Calculated properties

Task: estimate the r2SCAN meta-GGA result for Ca4NiPt (space group C2/c).
Answer: mean Bader charge on calcium atoms 1.19 e, mean Bader charge on nickel atoms -1.98 e and mean Bader charge on platinum atoms -2.77 e

Task: estimate the DFT (PBEsol) result for Ba3SiCl2 (space group Immm).
Answer: atomic volume 34.0 Å³ per atom

Task: estimate the r2SCAN meta-GGA result for the 119Sn nuclear gamma resonance (NGR) spectrum of La2MgSn (space group P4/mmm).
Answer: Sn isomer shift relative to CaSnO3 or SnO2 1.91 mm/s, Mössbauer quadrupole splitting of tin 0.83 mm/s, Sn-site V_zz -9.99 ×10²¹ V/m² and Sn quadrupolar asymmetry parameter η_Q 0.00

Q: What does r²SCAN+rVV10 give for C6H12O14P2Zn (space group P-1)?
A: The E_above_hull is 133 meV per atom, the cohesive energy (E_coh) is 4.65 eV per atom and the crystallographic density D_x is 2.30 g/cm³.

Task: estimate the r²SCAN+rVV10 result for HgZn2Te3 (space group Cc).
Answer: pressure derivative of the band gap 80.9 meV/GPa, theoretical band-gap deformation potential dE_g/d ln V -3.98 eV, theoretical a_V (lowest direct gap) -3.98 eV and bulk modulus under hydrostatic loading 49.2 GPa

Task: estimate the r2SCAN meta-GGA result for PbCd(CO3)2 (space group R-3).
Answer: O-site V_zz 12.0 ×10²¹ V/m², O quadrupolar asymmetry parameter η_Q 0.99, magnitude of the O quadrupole coupling constant 7.41 MHz and highest ν_NQR(O) 1.96 MHz

Task: estimate the r2SCAN meta-GGA result for Ni5Zn2 (space group Cccm).
Answer: Ni–Ni nearest-neighbor distance 2.38 Å and shortest Ni–Zn distance 2.47 Å

Q: What does OFR2 give for TiIn3 (space group I4/mmm)?
A: The electronic DOS in a window of about ±0.2 eV centered on the Fermi energy is 0.508 states/eV per atom and the average v_F is 4.545 10⁵ m/s.

Q: What does optB86b-vdW give for Hg4SnS4Te (space group R3m)?
A: The electronic DOS in a window of about ±0.2 eV centered on the Fermi energy is 0.258 states/eV per atom.

Q: What does vdW-DF2 give for Hf3ZrV4Ge4 (space group I4mm)?
A: The ΔH_f is -0.42 eV per atom.

Q: What does r²SCAN+rVV10 give for BaRhSb (space group P21/c)?
A: The DOS at the Fermi level (SOC included) is 0.26 per eV per atom.

Task: estimate the r²SCAN+rVV10 with HSE06 band edges result for cobalt substituting for copper in chalcostibite copper antimony disulphide (space group Pnma) (in the growth limit that most favours this defect).
Answer: formation energy at the VBM for charge state +2 0.02 eV, formation energy at the VBM for charge state +1 -0.19 eV, formation energy at the VBM for charge state 0 0.81 eV, formation energy at the VBM for charge state -1 2.37 eV and formation energy at the VBM for charge state -2 3.95 eV

Q: What does r2SCAN meta-GGA give for Mg8Sb (space group I4/mmm)?
A: The optical dielectric constant (real part, 633 nm) is -24 and the ε_2 at 633 nm is 13.

Q: What does r2SCAN meta-GGA give for Ca2TiIr3Ge4 (space group P-4m2)?
A: The hyperbolic window width is 0.00 eV and the ⟨ε_2^inter⟩ (800–2500 nm) is 32.

Q: What does HSE06 hybrid DFT give for AgGa3Sb2Te2 (space group P-4m2)?
A: The theoretical band gap E_g is 0.54 eV.

Task: estimate the r2SCAN meta-GGA result for Y3NiAl3Ge2 (space group P-62m).
Answer: rms displacement of Ge along c at 298 K 0.067 Å and root mean square atomic displacement (Ge, ⊥ c, 298 K) 0.080 Å

Q: What does LAK give for LaPdSi (space group P-6m2) (uniaxial [1-100] strain of +2.4%)?
A: The electronic DOS in a window of about ±0.2 eV centered on the Fermi energy is 0.705 states/eV per atom, the average v_F is 4.105 10⁵ m/s, the strain-induced change in total energy is 3.320 meV per atom and the uniaxial stress (+ tensile, − compressive) is 1.933 GPa.

Task: estimate the r²SCAN+rVV10 result for Si0.75N0.25 glass (ρ = 2.549 g/cm³) (remark: a learned potential made the glass; this method failed its lab check; its conductivities tend to be low).
Answer: thermal conductivity at 100 K from Allen-Feldman theory 0.436 W/mK, thermal conductivity at 150 K from Allen-Feldman theory 0.607 W/mK, thermal conductivity at 200 K from Allen-Feldman theory 0.712 W/mK, thermal conductivity at 250 K from Allen-Feldman theory 0.777 W/mK, thermal conductivity at 400 K from Allen-Feldman theory 0.870 W/mK and thermal conductivity at 500 K from Allen-Feldman theory 0.896 W/mK

Q: What does r2SCAN meta-GGA give for CaLaPd4Al2 (space group P-6m2)?
A: The reflectance at 450 nm is 39 %, the reflectance at 550 nm is 48 %, the reflectance at 633 nm is 63 % and the reflectance at 650 nm is 65 %.

Task: estimate the DFT (PBEsol) result for Pt substituting for Pd in Mg2YPd (space group Cmcm) (1 in 6).
Answer: substitution energy -0.70 eV

Task: estimate the r²SCAN + SOC result for p-type carriers in AgAlTeSe (space group I212121).
Answer: thermopower at 300 K for a doping level of 1e+18 cm⁻³ 480 μV/K, thermopower at 300 K for a doping level of 1e+19 cm⁻³ 296 μV/K, thermopower at 300 K for a doping level of 1e+20 cm⁻³ 163 μV/K and thermopower at 300 K for a doping level of 1e+21 cm⁻³ 85 μV/K

Q: What does r2SCAN meta-GGA give for ScAu (space group P21/m)?
A: The Fermi-level density of states is 0.70 per eV per atom.

Task: estimate the r²SCAN+rVV10 result for PbBiTe3 (space group R-3).
Answer: G-modulus 12 GPa and elastic modulus 31 GPa

Task: estimate the r2SCAN meta-GGA result for Ca5Pd2Ge (space group I4/mcm).
Answer: second-order elastic constant C11 68.6 GPa, second-order elastic constant C12 31.3 GPa, second-order elastic constant C13 31.0 GPa, second-order elastic constant C33 52.3 GPa, second-order elastic constant C44 23.2 GPa and second-order elastic constant C66 23.9 GPa

Task: estimate the r²SCAN+rVV10 result for C8H5Br3FNO (space group P-1).
Answer: O-site V_zz -14.4 ×10²¹ V/m², O quadrupolar asymmetry parameter η_Q 0.15, magnitude of the O quadrupole coupling constant 8.94 MHz, highest ν_NQR(O) 2.67 MHz, N-site V_zz -7.23 ×10²¹ V/m² and N quadrupolar asymmetry parameter η_Q 0.37

Task: estimate the r2SCAN meta-GGA result for YMnB4 (space group Pbam).
Answer: ΔH_f -0.66 eV per atom

Q: What does DD-RSH-CAM give for an interstitial hydrogen atom in LuTaO4 (lutetium orthotantalate) (space group I41/a)?
A: The (+/-) thermodynamic transition level above the valence band edge is 4.94 eV and the (+/-) thermodynamic transition level below the conduction band edge is 2.30 eV.

Task: estimate the HSE06 hybrid DFT result for a Ba2Ca2SbBiS(100) slab (space group I4mm) (t_film = 5.2 Å).
Answer: theoretical band gap E_g 1.59 eV

Task: estimate the HSE06 hybrid DFT result for TiBiH (space group P4/nmm).
Answer: magnitude of the largest Ti magnetic moment within atomic spheres 0.17 μ_B

Q: What does HSE12 give for rhombohedral Sb (space group R-3m) (+1% biaxial strain in the (11-20) plane)?
A: The atomic volume is 31.7 Å³ per atom.
Experiment gives unstrained Sb (R-3m) a volume of 30.20 Å³/atom (diffraction).

Q: What does r2SCAN meta-GGA give for SiO2-TiO2 glass (molar ratio 94:6) (remark: a learned potential made the glass)?
A: The static relative permittivity is 4.013.

Q: What does r²SCAN+rVV10 with HSE06 band edges give for antimony substituting for selenium in Mg2P2Se6 (space group R-3) (in the growth limit that most favours this defect)?
A: The formation energy at the VBM for charge state +2 is 0.85 eV, the formation energy at the VBM for charge state 0 is 2.03 eV and the formation energy at the VBM for charge state -1 is 3.49 eV.